r2SCAN meta-GGA run on ScNi₂P₂ (No. 164) finished: shear modulus = 56.9 GPa, modulus of elasticity = 150 GPa, negative ratio of transverse to axial strain = 0.32, theoretical density = 5.20 g cm⁻³, K = 139 GPa, universal elastic anisotropy index = 0.37
r²SCAN+U run on LiAc3Fe2O9 (P-3m1) finished: 2p orbital population per O atom (occupied states) = 4.8, normalized first moment of the occupied O 2p projected density of states about EF = -2.86 eV
r²SCAN with HSE06 band edges run on ordered BaHf₀.₅Ti₀.₅O₃ (No. 99), Nb on the Hf site (NbHf) finished: no-phonon line energy for hole trapping by the defect in charge state 0 = 3.51 eV, reorganization energy for hole capture by the q = 0 defect = 0.42 eV, ⟨ħω⟩ (h⁺ capture, initial q = 0) = 68 meV, lower limit on the Huang–Rhys factor for hole capture by a center of charge 0 = 6.2, free-to-bound emission peak (radiative hole capture, initial q = 0) = 3.09 eV
r²SCAN+rVV10 run on C₁₃H₁₄FeO₅ (No. 2) finished: energy above the convex hull = 218 meV atom⁻¹, E_coh per atom = 4.93 eV per atom, theoretical density = 1.64 g cm⁻³
r2SCAN meta-GGA run on Ba₂ScCmO₆ (No. 225) finished: N(EF) = 0.25 per eV per atom
r²SCAN+rVV10 run on K₃BP₂ (No. 15) finished: C11 = 38.1 GPa, C12 = 13.0 GPa, C13 = 18.4 GPa, C22 = 33.8 GPa, C23 = 14.7 GPa, C33 = 36.3 GPa
r2SCAN meta-GGA run on Y₂AuZn (No. 123) finished: 4d orbital population per Y atom (occupied states) = 2.3, normalized first moment of the occupied Y 4d projected density of states about EF = -2.20 eV, 5d orbital population per Au atom (occupied states) = 9.6, normalized first moment of the occupied Au 5d projected density of states about EF = -5.14 eV, 3d orbital population per Zn atom (occupied states) = 9.9, normalized first moment of the occupied Zn 3d projected density of states about EF = -7.27 eV
r²SCAN+rVV10 run on HfSe (No. 62) finished: shear modulus = 71 GPa, modulus of elasticity = 180 GPa
r2SCAN meta-GGA run on GdB2 on AlAs(001) finished: interfacial energy σ = 0.17 J m⁻²
r2SCAN meta-GGA run on Nd4FeOS6 (P63mc) finished: total magnetic moment μ_tot excluding 4f electrons = 4 μB per formula unit, non-4f contribution to the magnetisation = 0.18 T
r2SCAN meta-GGA run on Rb₂SnW₃O₁₂ (No. 5) finished: average volume per atom = 15.6 Å^3/atom
MACE-MPA-0+D3(BJ) (machine-learned potential) run on fergusonite lutetium niobate finished: average volume per atom = 11.9 Å^3/atom
r²SCAN shifted to the HSE06 gap run on K₂LiBO₃ (No. 5) finished: lowest photon energy with direct absorption coefficient α_dir ≥ 1 μm⁻¹ = 6.47 eV, calculated absorption onset relative to the band gap = 0.94 eV, lowest photon energy with direct absorption coefficient α_dir ≥ 10 μm⁻¹ = 7.88 eV, direct optical absorption coefficient α at λ = 589 nm = 0.00 per μm, ideal solar cell efficiency for a 0.5 μm thick absorber with direct absorption only = 0.0 %
r2SCAN meta-GGA run on Hf₃Fe₄As₄ (No. 6) finished: magnitude of ms(Fe) with SOC = 2.54 μ_B
r²SCAN+rVV10 run on Zn2In2S5 (R3m) finished: average volume per atom = 21.8 Å^3/atom; vs experiment: volume = 22.00 Å³/atom (diffraction)
r²SCAN+U run on Mn₂InO₅ (No. 55) finished: shear modulus = 61.7 GPa, modulus of elasticity = 164 GPa, negative ratio of transverse to axial strain = 0.33, theoretical density = 5.89 g cm⁻³, K = 140 GPa, universal elastic anisotropy index = 1.9
HSE06 hybrid DFT run on ordered HgI₀.₅Br₁.₅ (No. 25) finished: calculated band gap = 1.96 eV
r2SCAN meta-GGA run on SrCoAl₆ (No. 123) finished: formation enthalpy = -0.24 eV per atom
r²SCAN with HSE06 band edges run on Al₄SnO₇ (No. 31), Al-on-Sn antisite (AlSn) finished: emission FWHM at 300 K for hole capture in charge state -1 = 0.68 eV
r²SCAN+rVV10 run on BaSrSeS (R3m) finished: mean Bader effective charge QB of Ba = 1.44 e, mean Bader effective charge QB of Sr = 1.52 e, mean Bader effective charge QB of Se = -1.46 e, mean Bader effective charge QB of S = -1.50 e
r2SCAN meta-GGA run on Ca3LaGa2 (Pmc21) finished: mean Bader effective charge QB of Ca = 1.24 e, mean Bader effective charge QB of La = 1.07 e, mean Bader effective charge QB of Ga = -2.40 e
band alignment in G0W0 (on r²SCAN's bands) run on GeAs₂O₇ (No. 34), (110) surface finished: E_vac − E_VBM at the G0W0 level = 11.96 eV, E_vac − E_CBM (G0W0, most stable face) = 6.18 eV
MACE-MPA-0 (machine-learned potential) run on AuCu5Sn2 (I4/mmm) (remark: without LO-TO splitting) finished: ω_max(Γ) = 189 cm⁻¹
HSE06 hybrid DFT run on Ca₃Mg₂O₂N₂ (No. 166) finished: magnetic moment per atom = 0.00 μB/atom
HSE06 hybrid DFT run on orthorhombic lanthanum indate, La 3d5/2 core level finished: binding energy with respect to the top of the valence band = 827.29 eV
r2SCAN meta-GGA run on Sc₅TiIn₆ (No. 71) finished: mean atoms-in-molecules (AIM) basin volume for Sc = 13.5 Å3, mean atoms-in-molecules (AIM) basin volume for Ti = 16.0 Å3, mean atoms-in-molecules (AIM) basin volume for In = 29.6 Å3
r2SCAN meta-GGA run on Ba₂YCu₂CoO₇ (No. 47), (001) surface, top layer Ba, then O finished: electron work function = 0.98 eV
HSE06+SOC run on AgAlP₂S₆ (No. 5), electrons finished: largest ratio of power factor to scattering time at 300 K with a thermopower of at least 100 μV/K in magnitude = 2.6 ×10¹⁰ W/(m K² s), largest ratio of power factor to scattering time at 600 K with a thermopower of at least 100 μV/K in magnitude = 7.6 ×10¹⁰ W/(m K² s)
r²SCAN+rVV10 with HSE06 band edges run on AlInAs₂ (112) [zincblende (110)] grown on Bi₄Si₃O₁₂ (110) finished: valence band offset Ev(AlInAs₂) − Ev(Bi₄Si₃O₁₂) = 2.24 eV
r²SCAN with HSE06 band edges run on Sc₃GaO₆ (No. 148), Mg on the Ga site (MgGa), site 3b, x/a = 0, y/b = 0, z/c = 0.5 (remark: further charges may be stable) finished: ZPL of the conduction-band-to-defect transition (initial charge state 0) = 5.43 eV, reorganisation energy λ for electron capture by a centre of charge 0 = 1.06 eV, avg. phonon energy (e⁻ capture at q = 0) = 57 meV, lower-bound estimate of the Huang–Rhys parameter S for electron trapping in charge state 0 = 18.5, classical barrier for nonradiative electron capture in the 0 charge state = 4.47 eV, luminescence peak if a centre of charge 0 captures an electron radiatively = 4.36 eV
r²SCAN+U+rVV10 run on Rb₂NiCl₅ (No. 107) finished: Js = 0.051 T
r2SCAN meta-GGA run on antiperovskite Mn3CuN (Pm-3m), (110) surface, ending in MnCuN over 2 Mn and, on the other side, ending in 2 Mn over MnCuN finished: average surface energy = 1.88 J m⁻², average tensile surface stress (τ11 + τ22)/2 = 1.0 N/m